r2SCAN+U gives orthorhombic Cl3 Fe1 K1 [Pnma] a net magnetic moment μ of 0.00 Bohr magnetons per atom.
r2SCAN+U gives orthorhombic Bi1 In1 Mn1 O5 [Pbam] a net magnetic moment μ of 0.00 Bohr magnetons per atom.
r2SCAN+rVV10 gives CuHg2GaTe4 [I-4] a net magnetic moment μ of 0.00 Bohr magnetons per atom.
WC predicts that Rh2NiSb [I4/mmm] has a net magnetic moment μ of 0.09 Bohr magnetons per atom.
r2SCAN+rVV10 predicts that orthorhombic Co3 Mo1(100) surface [Pmmn] (slab thickness = 4.0 Å) (remark: doubtful) has a net magnetic moment μ of 0.79 Bohr magnetons per atom.
r2SCAN+rVV10 gives monoclinic Mo3 Te5 [Pm] a net magnetic moment μ of 0.00 Bohr magnetons per atom.
r2SCAN+U gives TlMnZrF7 [Cmcm] a net magnetic moment μ of 0.00 Bohr magnetons per atom.
DFT-r2SCAN predicts that monoclinic Ni5 Pt2 Rh2 [C2/m] has a net magnetic moment μ of 0.79 Bohr magnetons per atom.
DFT-HSE06 gives NiMoF6 [R-3] a net magnetic moment μ of 0.00 Bohr magnetons per atom.
r2SCAN+rVV10 gives ZnV2Te4 [C2/m] a net magnetic moment μ of 0.57 Bohr magnetons per atom.
DFT-r2SCAN gives Zr2Rh2N [P-3m1] a net magnetic moment μ of 0.00 Bohr magnetons per atom.
DFT-r2SCAN gives triclinic Al1 Cr1 Gd3 S7 [P1] a net magnetic moment μ of 0.58 Bohr magnetons per atom.
DFT-r2SCAN gives ScTe2 [Immm] a net magnetic moment μ of 0.00 Bohr magnetons per atom.
DFT-r2SCAN predicts that tetragonal Pt4 Rh2 Si3 [I4/mmm] has a net magnetic moment μ of 0.00 Bohr magnetons per atom.
In the lab, unstrained MnCo2Ge (Fm-3m) shows a saturation moment per atom of 1.272 μB (polycrystal, saturation magnetisation from M-H loops at 5 K). MS-PBEl gives Heusler MnCo2Ge (+3% (001) biaxial strain, out-of-plane dimension fixed) a net magnetic moment μ of 1.25 Bohr magnetons per atom.
r2SCAN+rVV10 predicts that wurtzite GaAs [P63mc] has a net magnetic moment μ of 0.00 Bohr magnetons per atom.
r2SCAN+rVV10 gives monoclinic S8 Ti5 [Cm] a net magnetic moment μ of 0.00 Bohr magnetons per atom.
DFT-r2SCAN predicts that rhombohedral Al3 As5 Cd1 Pb1 [R3m] has a net magnetic moment μ of 0.00 Bohr magnetons per atom.
DFT-r2SCAN predicts that tetragonal Rh2 Zn3 [I4/mmm] has a net magnetic moment μ of 0.00 Bohr magnetons per atom.
r2SCAN+rVV10 gives AuSb2H4F16 [P-1] a net magnetic moment μ of 0.04 Bohr magnetons per atom.
r2SCANh predicts that triclinic H3 Mg46 N31 [P1] has a net magnetic moment μ of 0.00 Bohr magnetons per atom.
HISS gives orthorhombic Mg1 O3 V1 [Cmcm] (under uniaxial strain of -3% in the [001] direction, other dimensions fixed) a net magnetic moment μ of 0.20 Bohr magnetons per atom.
DFT-r2SCAN gives tetragonal Ca1 O1 Sb2 Ti2 [P4/mmm] a net magnetic moment μ of 0.00 Bohr magnetons per atom.
r2SCAN+rVV10 gives tetragonal Cu3 Li2 Ti4 [I4/mmm] a net magnetic moment μ of 0.00 Bohr magnetons per atom.